DFT results

DFT (r2SCAN) predicts that Y5Ru4Zn in P4/mmm has an energy above the convex hull of 16 meV per atom, a cohesive energy of 5.06 eV per atom, a density of states at the Fermi energy of 0.66 per eV per atom, a bare linear specific-heat coefficient γb of 15.6 mJ/(mol K²) and a mass per unit volume of 7.52 g/cm³.
DFT (r2SCAN) predicts that Ba2MgIn4Sn3 in P-4m2 has an energy above the convex hull of 78 meV per atom, a cohesive energy of 2.94 eV per atom, a density of states at the Fermi energy of 0.36 per eV per atom, a bare linear specific-heat coefficient γb of 8.4 mJ/(mol K²), a mass per unit volume of 5.94 g/cm³ and a DFT+SOC formation energy of -0.431 eV per atom.
DFT (r2SCAN) gives YSn3 in I4/mmm an energy above the convex hull of 109 meV per atom, a cohesive energy of 3.85 eV per atom, a density of states at the Fermi energy of 0.57 per eV per atom, a bare linear specific-heat coefficient γb of 5.36 mJ/(mol K²), a mass per unit volume of 7.06 g/cm³ and a DFT+SOC formation energy of -0.372 eV per atom. As measured, YSn3 (Pm-3m) has a formation enthalpy of -209.2 kJ/mol (calorimetry).
DFT (r2SCAN) gives Sc2Pd4Au3 in C2/m an energy above the convex hull of 44 meV per atom, a cohesive energy of 4.59 eV per atom, a density of states at the Fermi energy of 0.46 per eV per atom, a bare linear specific-heat coefficient γb of 9.72 mJ/(mol K²), a mass per unit volume of 12.3 g/cm³ and a DFT+SOC formation energy of -0.739 eV per atom.
DFT (r2SCAN) predicts that SrPd5Sn2 in Immm has an energy above the convex hull of 84 meV per atom, a cohesive energy of 4.16 eV per atom, a density of states at the Fermi energy of 0.48 per eV per atom, a bare linear specific-heat coefficient γb of 9.04 mJ/(mol K²), a mass per unit volume of 8.89 g/cm³ and a DFT+SOC formation energy of -0.551 eV per atom.
DFT (r2SCAN) gives Mn2FePt8 in C2/m an energy above the convex hull of 74 meV per atom, a cohesive energy of 5.53 eV per atom, a density of states at the Fermi energy of 0.78 per eV per atom, a bare linear specific-heat coefficient γb of 20.2 mJ/(mol K²), a mass per unit volume of 17.5 g/cm³ and a DFT+SOC formation energy of -0.373 eV per atom.
DFT (r2SCAN) predicts that La2Ru3RhSi4 in P-4m2 has an energy above the convex hull of 0.0 meV per atom, a cohesive energy of 6.09 eV per atom, a density of states at the Fermi energy of 0.43 per eV per atom, a bare linear specific-heat coefficient γb of 10.1 mJ/(mol K²) and a mass per unit volume of 7.42 g/cm³.
DFT (r2SCAN) predicts that Mg3Ga4 in Immm has an energy above the convex hull of 74 meV per atom, a cohesive energy of 2.44 eV per atom, a density of states at the Fermi energy of 0.33 per eV per atom, a bare linear specific-heat coefficient γb of 5.39 mJ/(mol K²) and a mass per unit volume of 4.53 g/cm³.
DFT (r2SCAN) gives Ti4Ni2Pt3 in C2/m an energy above the convex hull of 91 meV per atom, a cohesive energy of 5.74 eV per atom, a density of states at the Fermi energy of 0.79 per eV per atom, a bare linear specific-heat coefficient γb of 16.83 mJ/(mol K²), a mass per unit volume of 11.41 g/cm³ and a DFT+SOC formation energy of -0.732 eV per atom.
DFT (r2SCAN) predicts that BiScTaO6 in P42nm has an energy above the convex hull of 89 meV per atom, a cohesive energy of 6.08 eV per atom, a density of states at the Fermi energy of 0.19 per eV per atom, a bare linear specific-heat coefficient γb of 4.05 mJ/(mol K²), a mass per unit volume of 7.58 g/cm³ and a DFT+SOC formation energy of -2.544 eV per atom.
r²SCAN+rVV10 gives Ba3YMnS6 in R-3c an energy above the convex hull of 0.0 meV per atom, a cohesive energy of 5.15 eV per atom, a density of states at the Fermi energy of 0.32 per eV per atom, a bare linear specific-heat coefficient γb of 8.2 mJ/(mol K²) and a mass per unit volume of 4.43 g/cm³.
DFT (r2SCAN) gives LaSc2Al in P4/mmm an energy above the convex hull of 81 meV per atom, a cohesive energy of 4.10 eV per atom, a density of states at the Fermi energy of 0.73 per eV per atom, a bare linear specific-heat coefficient γb of 6.88 mJ/(mol K²) and a mass per unit volume of 4.26 g/cm³.